According to sX-LDA, zincblende HgS (-1.2% axial strain in the [111] direction) has a calculated Eg^dir of 0.194 eV, an E_strain of 0.910 meV atom⁻¹ and a uniaxial tensile stress (negative in compression) of -0.883 GPa. Measurements on HgS (F-43m) find an optical gap of 0.54 eV (film, absorption edge from transmission and reflection). According to r2SCAN, Hf4Fe7Ge6 in Im-3m has a V/N of 14.7 A^3/atom. At the r2SCAN level, Sc2TiNiIr2Al3 in Amm2 shows an electronic density of states N(EF) with SO coupling of 0.48 per eV per atom and a cohesive energy with SOC of 5.38 eV atom⁻¹. At the r2SCAN level, LiCu2P2 in I4/mmm shows an asymmetry parameter of the electric field gradient at P of 0.00.